DFT results

PET-MAD, anharmonic (SCPH), at 300 K, on a structure that the potential relaxed and DFT didn't gives Cs4Cu2Cd5S8 [C2, monoclinic] (temperature: 300) a volume at 300 K from SCPH with a machine-learned potential of 28.96 Å³/atom and a vibrational entropy at 300 K from SCPH with a machine-learning potential of 806 J/(mol K).
PET-OMat, anharmonic (SCPH), at 300 K, on a structure that the potential relaxed and DFT didn't predicts that chalcopyrite CuGaS2 (temperature: 300) has a volume at 300 K from SCPH with a machine-learned potential of 19.32 Å³/atom and a vibrational entropy at 300 K from SCPH with a machine-learning potential of 122.4 J/(mol K). Experimentally, CuGaS2 (I-42d) has a volume of 18.72 Å³/atom (diffraction).
PET-OMAD, anharmonic (SCPH), at 300 K, on a structure that the potential relaxed and DFT didn't predicts that Sr3As4 [Fdd2] (temperature: 300) has a volume at 300 K from SCPH with a machine-learned potential of 28.13 Å³/atom and a vibrational entropy at 300 K from SCPH with a machine-learning potential of 282.1 J/(mol K). Measurements on Sr3As4 (Fdd2) find a volume of 28.30 Å³/atom (diffraction).
PET-OMat, anharmonic (SCPH), at 300 K, on a structure that the potential relaxed and DFT didn't gives FeVO4 [F-43m, cubic] (temperature: 300) a volume at 300 K from SCPH with a machine-learned potential of 23.86 Å³/atom and a vibrational entropy at 300 K from SCPH with a machine-learning potential of 133.2 J/(mol K). When FeVO4 (Cmcm) is measured, the volume is 11.86 Å³/atom (diffraction).